## crystal of SnS grown at anion share 1 and a temperature of 700 °C, with sodium doping of 10^19.6 per cm³
VASP (PBEsol) results
log10 hole carrier concentration (cm-3): 20.18
solid solubility as log10(atoms/cm³): 20.73
supersaturation in energy terms: -0.405 eV

## LiBaSb (space group Pnma)
r²SCAN results
cell volume per atom: 31.1 A^3/atom
lab value: LiBaSb (P63/mmc): volume 31.22 Å³/atom (293 K, diffraction)

## Na4Ti2Se3S3 (space group P1)
r2SCAN+rVV10 results
theoretical density: 3.32 g/cc
cohesive energy per atom: 4.06 eV per atom

## PbGeSeTe (space group R3m)
HSE06@PBE results
calculated E_g (direct): 0.741 eV

## MoPb12S2 (space group R3m)
r2SCAN+rVV10 results
formation energy per atom: -0.15 eV per atom

## rock-salt CaS (space group Fm-3m), -0.8% biaxial strain in the (111) plane
GLLB-SC results
calculated E_g (direct): 5.243 eV
lab value: unstrained CaS (Fm-3m): smallest direct gap 5.3 eV

## ZnSe (space group P63/mmc)
optB88-vdW results
cell volume per atom: 20.0 A^3/atom
lab value: ZnSe (F-43m): volume 22.76 Å³/atom (diffraction)

## Pd5Bi3 (space group P63/mcm)
GGA-PBE results
magnetic moment: 0.00 μB/atom

## Co4F15 (space group P1)
r2SCAN+U results
magnetic moment: 0.05 μB/atom

## Rb2AuTl (space group Fm-3m)
GGA-PBEsol results
theoretical density: 6.57 g/cc
Fermi-level density of states: 1.17 per eV per atom

## AlN, -1.5% uniaxial strain along [11-20]
GGA-PBEsol results
bulk elastic modulus: 208 GPa
lab value: unstrained AlN (wurtzite, P63mc): bulk modulus 202 GPa

## InAlTe2 (space group R3m)
HSE06+D3 results
calculated bandgap: 0.98 eV

## BaSrNCl (space group P21/m)
r2SCAN+rVV10 results
formation energy per atom: -1.70 eV per atom

## Ba4Ti3Si3O16 (space group Cmc21)
HSE06 results
calculated bandgap: 5.72 eV

## CuInTe2 (space group I-42d)
GGA-PBEsol results
a-axis lattice constant: 6.182 Å
c-axis lattice parameter: 12.39 Å
theoretical density: 6.080 g/cc
mean nearest-neighbor separation: 2.620 Å
mean separation ⟨d⟩ between indium and its 4 closest neighbors: 2.816 Å
lab value: a = 6.196, c = 12.416 Å (powder XRD), density 6.1 g/cm³ (chalcopyrite)

## SiO2 (space group Fd-3m), +1.2% uniaxial strain along [001]
GLLB-SC results
remark: doubtful
harmonic average of the effective mass of holes over crystal directions: 1.780 mₑ

## MnPtO2 (space group C2/m)
r²SCAN results
largest site-resolved magnetic moment: 3.23 Bohr magnetons
magnetisation μ_0M: 0.00 T
abs((N_↑ − N_↓)/(N_↑ + N_↓)) at E_F: 0.0 %
energy by which FM order is favored over the best competing order: -35.4 meV per magnetic atom

## Ba8Fe3N8 (space group C2/m)
r²SCAN results
theoretical density: 5.43 g/cc
E_hull (compound itself excluded from the hull): 38 meV atom⁻¹
cohesive energy per atom: 4.30 eV per atom
Fermi-level density of states: 0.17 per eV per atom

## CaCdGe (space group P-62m)
r²SCAN results
cell volume per atom: 23.0 A^3/atom

## K3AuO (space group Pm-3m), at 1.5 GPa
GGA-PBEsol results
remark: without LO-TO splitting
highest phonon wavenumber at q = 0 (without LO–TO splitting): 276 cm^-1

## hexagonal VB2, +4.5% shear strain between [0001] and [11-20]
GGA-PBEsol results
electron-phonon interaction constant lambda: 0.316
mean free path of electrons at room temperature: 9.482 nm

## Ti2NbAl (space group Fm-3m)
r²SCAN results
magnetic moment: 0.00 μB/atom

## SrGaSn (space group P63mc)
HSE06 results
theoretical density: 5.28 g/cc

## LuGaN2 (space group P3m1)
r²SCAN results
cell volume per atom: 12.8 A^3/atom

## Tl2Sr2CuO6 (space group I4/mmm)
r²SCAN results
theoretical density: 7.72 g/cc
cohesive energy per atom: 4.24 eV per atom
Fermi-level density of states: 0.115 per eV per atom

## monoclinic Cu2GeS3 (space group Cc)
r2SCANh results
calculated E_g^dir: 1.17 eV
theoretical density: 4.48 g/cc
E_hull (compound itself excluded from the hull): -7 meV atom⁻¹
lab value: band gap 1.59 eV (exciton photoluminescence), density 4.36 g/cm³

## La2HfSe5 (space group Pnma)
r2SCAN+rVV10 results
magnetic moment: 0.00 μB/atom

## CoSe2Cl2 (space group P2/m), wavelength: 2000, thickness: 10
r2SCAN+rVV10, for the best-conducting or the mean polarisation results
lowest plasmon energy for the electric field along the most conductive direction or averaged over directions: 22.11 eV

## Li2BaCr2O8 (space group R-3)
r²SCAN results
cell volume per atom: 12.4 A^3/atom

## Dy2Sc3S6 (space group P-31c)
r²SCAN results
width of the photon-energy interval showing hyperbolic behaviour: 0.00 eV
C*: 12
L* value: 42
a* (CIE 1976 L*a*b*): 12
CIELAB b*: 1
lowest plasma energy E_p over electric-field directions: 2.35 eV

## WReO6 (space group P4/mmm), Ta substituting for W, 1 in 4
GGA-PBEsol results
D(E) averaged from about 0.4 eV below to about 0.4 eV above E_F: 0.149 states/eV per atom

## Na2PtH4 (space group I4/mmm), +1% biaxial strain in the (001) plane
GGA-PBEsol results
a-axis lattice constant: 5.244 Å
c-axis lattice parameter: 6.608 Å
theoretical density: 4.480 g/cc
mean nearest-neighbor separation: 1.890 Å
shortest Na–X distance (X in the first shell): 2.492 Å
maximum distance from Na to its first-shell neighbors: 2.492 Å
lab value: unstrained Na2PtH4 (I4/mmm): a = 5.27, c = 6.8 Å (diffraction)